First-principles data

- Tl3SbS3 (space group R3m): r2SCAN+rVV10 (remark: without LO-TO splitting) highest-frequency Γ mode without LO–TO splitting 322 cm^-1 [expt.: highest zone-centre phonon 326 cm⁻¹ (powder, 77 K, infrared absorption)]